DFT-r2SCAN predicts that In3 Mg2 Sn4 (C2/m) has a density of states at the Fermi energy including spin-orbit interaction of 0.34 per eV per atom.
DFT-r2SCAN predicts that Ir1 Mn1 Ni2 (I4̄m2) has an electronic DOS at the Fermi energy of 0.72 per eV per atom.
DFT-r2SCAN predicts that Al3 Hf1 Ir2 Ni1 Ti2 (Amm2) has a reflectance at a wavelength of 450 nm of 51 %, a reflectance at a wavelength of 550 nm of 53 %, a reflectance at a wavelength of 633 nm of 57 % and a reflectance at a wavelength of 650 nm of 57 %.
optPBE-vdW predicts that Pt1 Ru1 Ti4 (P4/mmm) has an E_form of -0.6 eV/atom.
DFT-PBEsol predicts that Li1 Se1 Sm1 Te1 (R3m) (1 + 1 superlattice) has an E_form of -1.4 eV/atom.
HISS gives Hf4 O2 S1 Zn1 (P6̄m2) a density of states within about 0.2 eV of the Fermi energy of 0.480 states/eV per atom.
DFT-PBEsol predicts that chalcopyrite ZnGeAs₂ has an atomic volume of 22 Å³/atom. In the lab, it shows a volume of 22.40 Å³/atom (diffraction).
r2SCAN+rVV10 shifted to the HSE06 gap gives Cs2TaSeCl5 (I4mm) a refractive index in the long-wavelength limit of 1.96, an electronic contribution to the dielectric constant of 3.83, a n(589 nm) of 2.05, a Δn (long-wavelength limit) of 0.229, an optical birefringence at 589 nm of 0.326 and an Abbe value of 12.
r2SCAN+rVV10 predicts that Sr3InN (Pm-3m) has a principal EFG component Vzz at the Sr site of -19.6 ×10²¹ V/m², a (Vxx − Vyy)/Vzz at the Sr site of 0.00, an absolute value of eQV_zz/h at the strontium nucleus of 145 MHz, a highest Sr NQR frequency of 24.1 MHz, a principal EFG component Vzz at the In site of 12.0 ×10²¹ V/m² and a (Vxx − Vyy)/Vzz at the In site of 0.00.
r2SCAN+rVV10 predicts that cubic BeSe(100) with a bcc Nb(100) overlayer (remark: this method failed a lab check: work of separation) has an interfacial work of separation of 2.35 J/m^2.
DFT-r2SCAN predicts that Ca1 Ge2 N4 Zn1 (I4̄) has a root-mean-square displacement of Ca along one axis at 298 K of 0.100 Å, a root-mean-square displacement of Zn along one axis at 298 K of 0.085 Å, a root-mean-square displacement of Ge along one axis at 298 K of 0.064 Å and a root-mean-square displacement of N along one axis at 298 K of 0.079 Å.
DFT-PBEsol predicts that DyAs (Fm-3m) has a K0 of 85 GPa.
r2SCAN+rVV10 predicts that As2 Ba5 O2 (Fmmm) has a slope of Eg versus pressure of 11.9 meV/GPa, a calculated volumetric deformation potential of the energy gap of -0.49 eV, a calculated direct-gap volume deformation potential aV of -0.56 eV and a bulk modulus of 41.3 GPa.
DD-RSH-CAM predicts that H at an interstitial site (Hᵢ) in Na3 O3 Sb1 (I4̄3m) has a (+/0) donor level above the valence band of 3.16 eV, a (+/0) donor level below the conduction band of 2.32 eV, a (0/-) acceptor level above the valence band of 3.76 eV and a (0/-) acceptor level below the conduction band of 1.72 eV.
r2SCAN+rVV10 gives F-43m InP(111)B on P63/mmc InSe(0001) an interfacial work of separation of 0.35 J/m^2, a shortest nearest-neighbour distance across the interface of 2.69 Å and an interface dipole potential step ΔV of 0.33 eV.
r2SCAN+U+rVV10 predicts that Ba1 Cl5 Mn1 (Cc) has an AFM–PM transition temperature TN of 37 K, a T_ord (mean field) of 94 K, a Weiss temperature θW of -79 K, a width of the magnon spectrum of 13 meV, a maximum spin-wave velocity of 9.5 km s⁻¹ and a magnon velocity (minimum) of 1.9 km s⁻¹.
DFT-r2SCAN predicts that F7 Hf1 K1 Pd1 (Pnna) has a nearest-neighbour Hf–F distance of 1.99 Å, a nearest-neighbour Pd–F distance of 2.17 Å and a nearest-neighbour K–F distance of 2.68 Å.
DFT-r2SCAN gives Ag2 F6 In1 (P2₁/c) a calculated Eg of 0.0 eV.
DFT-r2SCAN gives MgPdPt (Pm) a Pd 4d partial density of states at the Fermi level per eV per Pd atom of 0.28 and a Pt 5d partial density of states at the Fermi level per eV per Pt atom of 0.51.
HSE06+D3(BJ) predicts that an isolated sheet of Mo1 Nb1 S4 (Pmmn) (2 layers) has a work function φ of 6.3 eV.
DFT-r2SCAN gives the A15 Nb₃Sb (100) surface (a half-occupied layer of Nb termination above Nb₂Sb) a surface energy per unit area of 2.2 J/m^2.
DFT-r2SCAN gives Ca6 Ge1 Si2 (Immm) an electron population outside the atomic regions per formula unit of 0.77.
DFT-r2SCAN predicts that an O–Zr defect pair (Oᵢ–Zr_Hf) in o-HfO₂ (Pca2₁) has a (0/2-) transition level above the valence band of 1.50 eV.
r2SCAN+rVV10 predicts that pyrophyllite dehydroxylate (Al₂Si₄O₁₁) has a r.m.s. amplitude of vibration of aluminum parallel to the a axis at 298 K of 0.073 Å, an rms displacement of Al along the b axis at 298 K of 0.070 Å, a root-mean-square displacement of aluminum along the c axis at 298 K of 0.079 Å, a r.m.s. amplitude of vibration of silicon parallel to the a axis at 298 K of 0.073 Å, an rms displacement of Si along the b axis at 298 K of 0.070 Å and a root-mean-square displacement of silicon along the c axis at 298 K of 0.074 Å.